Calculated properties

crystal & symmetry & case & expt. & functional & remark & result \\
\hline
KMn$_3$O$_6$ & Cm, #8 & temperature: 300, mass of: K, mass: 1.0 & - & Boltzmann equation in r2SCAN+U, with K's mass set to 1 & without scattering by spins & r2SCAN+U phonon thermal conductivity in the b direction at 300 K from the Boltzmann transport equation with one element's atomic mass changed 33.64 W/m·K; phonon thermal conductivity in the c direction at 300 K from the BTE with r2SCAN+U force constants and an artificial mass for one element 4.27 W/m·K \\
Sr2Cu2CoO2S2 & I4/mmm & - & ordered moment 3.8 μB (for Co, 5 K, powder neutron diffraction) & DFT (r2SCAN) & doubtful: the cells may be in different spin or electronic states, so their differences needn't come from the stated change & density of states N(E) averaged over approximately E$_F$ ± 0.2 eV 0.305 states/eV per atom; spin polarisation in the vicinity of the Fermi level -80.50 %; largest local spin magnetic moment μ$_{spin}$ 2.035 Bohr magnetons \\
La$_2$Ir$_2$Ga$_3$ & C2/m, #12 & - & - & DFT (r2SCAN) & - & shear modulus 35.9 GPa; tensile modulus 96.8 GPa; Poisson's ratio 0.35; mass per unit volume 10 g/cm³; hydrostatic bulk modulus 104 GPa; universal anisotropy 1.4 \\
Cs$_3$TlMn$_2$Cl$_9$ & P$\bar{3}$m1, #164 & - & - & r2SCAN+U+rVV10 & - & volume 28.4 Å3/atom \\
Sr$_3$NiInO$_6$ & P2$_1$/c, #14 & - & - & r2SCAN+U shifted to the HSE06 gap & - & refractive index at 589 nm in a direction 40° from the a axis 2.10; n (E ∥ b, λ = 589 nm) 2.10; 589 nm refractive index for polarization 44° off the c-axis 2.24 \\
åkermanite (dicalcium magnesium disilicate) & - & - & C11 175 GPa (295 K, piezoelectric resonance), C13 66 GPa (295 K, piezoelectric resonance) & vdW-DF3-opt2 & - & isotropic modulus of rigidity 39.2 GPa; Young's modulus of a randomly oriented polycrystal 103 GPa; Poisson's ratio (polycrystalline average) 0.316; elastic tensor component C$_{11}$ 152 GPa; elastic tensor component C$_{12}$ 85.4 GPa; elastic tensor component C$_{13}$ 52.7 GPa \\
amorphous (La$_2$O$_3$)$_{0.258}$(SiO$_2$)$_{0.503}$(ZrO$_2$)$_{0.239}$ & - & - & - & r2SCAN+rVV10 & a learned potential made the glass & optical dielectric constant 3.53; ε$_s$ 16.3 \\
SbB$_3$O$_6$ & C2, #5 & - & - & r2SCAN shifted to the HSE06 gap & - & long-wavelength limit of the optical refractive index n$_∞$ 1.79; high-frequency dielectric constant 3.19; 589 nm refractive index 1.81; Δn (long-wavelength limit) 0.154; double refraction for 589 nm light 0.166; Abbe coefficient 41 \\
RaF4 & R-3m & - & - & DFT (r2SCAN) & - & mean atoms-in-molecules (AIM) basin volume for Ra 25.6 Å3; mean atoms-in-molecules (AIM) basin volume for F 12.4 Å3 \\
TiPt$_3$Al$_2$ & Pmmm, #47 & - & - & DFT (r2SCAN) & - & E$_f$ -1.02 eV atom⁻¹ \\
In5NAs4 & I4/mmm & - & - & DFT (r2SCAN) & - & volume 21.3 Å3/atom \\
ScOBr & Pmmn & - & - & optB88-vdW & - & computed electronic band gap 3.23 eV \\
CrMoB & P4/nbm & 2 + 2 superlattice & - & DFT (PBEsol) & - & elastic-constant Debye temperature T$_D$ 676.5 K \\
La3SnO6 & Cmc21 & - & - & DFT (r2SCAN) & - & imaginary dielectric function ε$_2$ (interband only) at 3 eV 0.64; imaginary dielectric function ε$_2$ (interband only) at 5 eV 1.5 \\
CsUI$_6$ & R$\bar{3}$, #148 & - & - & r2SCAN+U & - & E$_{hull}$ 18 meV per atom; mass per unit volume 4.90 g/cm³ \\
PrB2C2 & P4/mbm & - & - & DFT (r2SCAN) & - & electron–phonon coupling constant λ 0.43; proportion of the total e-ph coupling strength λ carried by the three lowest-lying branches 12 %; superconducting transition temperature neglecting 4f magnetic moments 0.97 K; anisotropic superconducting T$_c$ neglecting 4f magnetic moments 1.1 K; T$_c$ (McMillan, no 4f moments) 1.2 K; T$_c$ (Allen-Dynes, no 4f moments) 1.3 K \\